DFT results

According to PET-OMAD-S+D3(BJ) (machine-learned potential), a 2D form of orthorhombic WMoS4 [No. 51] (1-layer) has a cleavage energy Ecl of 0.89 J/m2.

According to r2SCAN, of the electrons alone, at long wavelengths, orthorhombic Rb3TaO4 [No. 59] has a refr. index of 1.604 and a Δn of 0.010.

According to DFT-PBEsol, the (100) surface of Ga2AlPAs2 [I-4m2] (4.0 Å film) has a surface energy σ of 0.64 J/m2.

At the DFT-r2SCAN level, orthorhombic ZnBe2O3 [No. 36] shows a formation enthalpy of -2.51 eV atom⁻¹.

According to DFT-PBEsol, trigonal HfBF [No. 164] has an average volume per atom of 12.7 Å³/atom.

According to r2SCAN+rVV10, OsC2 [Pmmn] has a DOS near EF (about ±0.4 eV) of 0.280 states/eV per atom.

According to DFT-PBE, ScTiSb [I4/mmm] has a D_calc of 5.64 g cm⁻³, a signed distance to the hull of all other phases (positive above) of -35 meV atom⁻¹, an E_coh per atom of 4.73 eV atom⁻¹ and a DOS at EF of 1.13 per eV per atom.

At the PBEsol on HSE06 bands with spin–orbit coupling level, zinc-blende ZnTe (P = 3 GPa) shows a spherically averaged electron mobility μn (300 K) of 1574 cm²/Vs and a 300 K hole mobility μp, avg. over crystal directions of 218.2 cm²/Vs. Experimentally, ZnTe (F-43m) at ambient pressure has a hole mobility of 100 cm²/(V s) (298 K). Experimentally, ZnTe (zincblende, F-43m) at ambient pressure has an electron mobility of 330 cm²/(V s).

At the DFT-PBE level, orthorhombic GaSCl [No. 29] shows a D_calc of 2.61 g cm⁻³, a signed distance to the hull of all other phases (positive above) of 4 meV atom⁻¹ and an E_coh per atom of 3.28 eV atom⁻¹.

At the DFT-r2SCAN level, tetragonal Mn2Ir4ZnGa [No. 123] shows a D_calc of 15.31 g cm⁻³, a signed distance to the hull of all other phases (positive above) of 25 meV atom⁻¹, an E_coh per atom of 5.32 eV atom⁻¹ and a DOS at EF of 0.43 per eV per atom.

At the PBEsol+SOC level, hexagonal BaScGeH [No. 187] (remark: doubtful: it includes the strain energy of another functional's geometry) shows a formation enthalpy of -0.61 eV atom⁻¹.

At the DFT-PBEsol level, monoclinic CdZn3O4 [No. 8] shows a compression modulus of 130 GPa.

According to DFT-r2SCAN, LaAg [R-3m] has a theoretical energy band gap of 0.00 eV. When LaAg (Pm-3m) is measured, the band gap is 0 eV (a metal, no gap).

At the DFT-r2SCAN level, rhombohedral BaEuO2 [No. 166] shows a D_calc of 7.29 g cm⁻³, a signed distance to the hull of all other phases (positive above) of 22 meV atom⁻¹, an E_coh per atom of 5.35 eV atom⁻¹ and a DOS at EF of 0.68 per eV per atom.

According to DFT (LDA), Heusler Fe2VAl has a magnetic moment per atom of 0.00 Bohr magnetons per atom.

At the DFT-PBEsol level, wurtzite aluminum nitride [No. 186] (P = 8 GPa) (remark: without LO-TO splitting) shows a highest-frequency Γ mode without LO–TO splitting of 749 cm^-1. Measurements on AlN (F-43m) find a highest zone-centre phonon of 646 cm⁻¹ (film, infrared spectroscopic ellipsometry).